DFT results

Formula & Space group & Case & experimental value & Method & Volume [Å³ per atom] \\
\hline
Na$_{2}$Mn$_{2}$S$_{3}$ & #11 & - & - & DFT-PBE & 22.8 \\
rock-salt NaCl & - & - & volume 22.43 Å³/atom (diffraction) & DFT-PBE & 23.0 \\
Ag$_{2}$Cu$_{3}$NiSn$_{2}$ & #6 & -3.6% biaxial strain in the (001) plane & - & DFT-PBE & 15.8 \\
zinc-blende AlAs & - & +0.8% uniaxial strain along [001] & unstrained AlAs (F-43m): volume 22.67 Å³/atom (diffraction) & GFN1-xTB (tight binding) & 21.7 \\
ω-Ti & - & - & Ti (P63/mmc): volume 17.66 Å³/atom (diffraction) & EAM (force field) & 18.1 \\
NbHfSi$_{2}$ & #59 & - & - & DFT-PBEsol & 16.4 \\
RaHgSe$_{2}$ & #26 & - & - & r²SCAN+rVV10 & 32.9 \\
ordered LiI$_{0.875}$Cl$_{0.125}$ & #225 & - & - & DFT-r2SCAN & 25.8 \\
B2 CoAl & Pm-3m & - & - & MACE-MPA-0 (machine-learned potential) & 11.6 \\
MnCrTe$_{2}$I & #62 & - & - & r²SCAN+rVV10 & 27.3 \\
Cs$_{2}$LiAlCl$_{6}$ & #225 & - & - & DFT-r2SCAN & 25.8 \\
full-Heusler ScNi$_{2}$Sn & - & - & volume 15.10 Å³/atom (diffraction) & DFT-PBE & 15.4 \\
Li$_{4}$FeN$_{2}$ & #2 & - & - & DFT-r2SCAN & 10.8 \\
tetragonal HfH$_{2}$ & - & -0.8% biaxial strain in the (001) plane & unstrained HfH2 (I4/mmm): volume 8.79 Å³/atom (diffraction) & RPBE & 8.9 \\
Ta$_{5}$NiSi$_{2}$ & #140 & - & - & DFT-r2SCAN & 15.7 \\
GaAl$_{2}$PAs$_{2}$ & #156 & - & - & DFT-r2SCAN & 22.1 \\
NaBeP & P4/nmm & - & - & DFT-r2SCAN & 15.7 \\
La6Y3Ni & Cmcm & - & - & DFT-PBE & 32.9 \\
Y4Bi3As & Pm-3m & - & - & PET-OMAD-S (machine-learned potential) & 28.7 \\
Na$_{2}$MgSe$_{2}$ & #60 & - & - & r²SCAN+rVV10 & 25.4 \\
PtCu3 & Pm-3m & - & - & DFT-PBEsol & 12.4 \\
rhombohedral LaAlO$_{3}$ & #167 & - & volume 10.85 Å³/atom (diffraction) & DFT-r2SCAN & 10.9 \\
Li2AuP & F-43m & - & - & DFT-r2SCAN & 14.1 \\
SiO$_{2}$ & #227 & -0.5% biaxial strain in the (111) plane & unstrained SiO2 (Fd-3m): volume 15.04 Å³/atom (diffraction) & PET-OMAD-S+D3(BJ) (machine-learned potential) & 16.9 \\
Ag$_{2}$LiScF$_{6}$ & #225 & at 6 GPa & - & MACE-MPA-0 (machine-learned potential) & 12.1 \\
LaHg$_{2}$ & #191 & - & volume 25.83 Å³/atom (diffraction) & DFT-PBEsol & 25.2 \\
NaGaH3 & C2/m & - & - & DFT-HSE06 & 13.7 \\
Lu$_{2}$BiOF$_{7}$ & #1 & - & - & DFT-HSE06 & 13.4 \\
Sr2OsO5 & C2/c & - & - & DFT-r2SCAN & 13.9 \\
vacancy-ordered double perovskite Rb$_{2}$SnCl$_{6}$ & #225 & - & volume 28.94 Å³/atom (diffraction) & DFT-PBEsol & 28.3 \\
Sc₂HgLi₂Te₅ & P3m1, No. 156 & - & - & r²SCAN+rVV10 & 27.4 \\
zinc-blende GaP & - & - & volume 20.24 Å³/atom (diffraction) & PBE+D3(BJ) & 20.3 \\